First-principles data

## zinc-blende BeSe (F-43m)
PBEsol results
hole mass (harmonic mean over directions): 0.351 m_e
shear modulus (Hill average): 53.66 GPa
Young's modulus (Hill average): 131.5 GPa
elastic constant C11: 131.1 GPa
elastic constant C12: 53.92 GPa

## TlYS2 (R-3m, No. 166), at the lattice parameters of KYS2
rVV10 results
hole mass (harmonic mean over directions): 0.320 m_e

## chalcopyrite LiGaTe2, at p = 1 GPa
optB88-vdW results
hole mass (harmonic mean over directions): 0.314 m_e

## ScInYN3 (P3m1, No. 156)
PBEsol results
remark: doubtful
hole mass (harmonic mean over directions): 0.414 m_e

## rock-salt BaS, under biaxial strain of +0.5% in the (001) plane
PBEsol results
hole mass (harmonic mean over directions): 0.550 m_e
shear modulus (Hill average): 25.71 GPa
Young's modulus (Hill average): 64.76 GPa
energy relative to the unstrained cell: 0.482 meV/atom
mean in-plane stress, positive in tension: 0.561 GPa

## CsRbH2 (R-3m, No. 166)
revTPSS results
remark: doubtful
hole mass (harmonic mean over directions): 0.793 m_e

## CdS (P63mc, No. 186)
PBE+D3 results
hole mass (harmonic mean over directions): 0.326 m_e
experimental value: CdS (phase not stated): hole mass 0.81 m_e (1.7 K, cyclotron resonance)

## rock-salt BaTe, under biaxial strain of +2% in the (001) plane
WC results
hole mass (harmonic mean over directions): 0.356 m_e

## zinc-blende CdTe
PBEsol results
hole mass (harmonic mean over directions): 0.136 m_e
shear modulus (Hill average): 14.03 GPa
Young's modulus (Hill average): 37.82 GPa
elastic constant C11: 52.83 GPa
elastic constant C12: 35.84 GPa
experimental value: hole mass 0.72 mₑ (of the heavy hole), shear modulus 14 GPa (polycrystal, 298 K), Young's modulus 36.5 GPa (polycrystal, 298 K, hot-pressed Irtran), C11 53.3 GPa (single crystal, 293 K, ultrasonic), C12 36.5 GPa (cubic, single crystal, 300 K, ultrasonic or resonance frequency)

## GaAl2P2As (I-4m2, No. 119)
PBEsol+D3(BJ) results
hole mass (harmonic mean over directions): 0.258 m_e

## antifluorite Li2Se, at p = 4 GPa
PBEsol results
hole mass (harmonic mean over directions): 0.534 m_e

## PtS (P42/mmc, No. 131)
PBEsol results
remark: doubtful
hole mass (harmonic mean over directions): 0.332 m_e

## cristobalite-type BAsO4, at p = 6 GPa
PBEsol results
remark: doubtful
hole mass (harmonic mean over directions): 2.837 m_e

## ilmenite-type MgGeO3 (R-3, No. 148), +1.5% [11-20] uniaxial strain
r2SCAN results
remark: doubtful
hole mass (harmonic mean over directions): 1.971 m_e

## 2H-ScCuO2 (P63/mmc)
revTPSS results
remark: doubtful
hole mass (harmonic mean over directions): 2.057 m_e

## SnSe2, two-dimensional crystal, both in-plane lattice constants changed by +3%
r2SCAN results
remark: doubtful
hole mass (harmonic mean over directions): 0.432 m_e